- β-PbO (Pbcm), +2% uniaxial strain along [010]: HSE06+BSE 589 nm reflectivity 23.96 %, refractive index n (λ = 589 nm) 2.918 [expt.: unstrained PbO (Pbcm): refractive index = 2.61 (mineral optics)]
- Al3AsB4N6 (#160): r2SCAN meta-GGA 589 nm reflectivity 9.317 %, refractive index n (λ = 589 nm) 1.867, Im(ñ) at 589 nm 0.124, refractive index n (λ = 193 nm) 2.888, Im(ñ) at 193 nm 0.858
- intermetallic YFeGa (#129): DFT (PBEsol) 589 nm reflectivity 49.42 %, refractive index n (λ = 589 nm) 2.590, refractive index n (λ = 193 nm) 1.573, Im(ñ) at 193 nm 1.797
- MoIr3Pt4 (I4/mmm): DFT (PBEsol) 589 nm reflectivity 73.28 %, refractive index n (λ = 589 nm) 2.909, Im(ñ) at 589 nm 5.316, refractive index n (λ = 193 nm) 1.128, Im(ñ) at 193 nm 1.888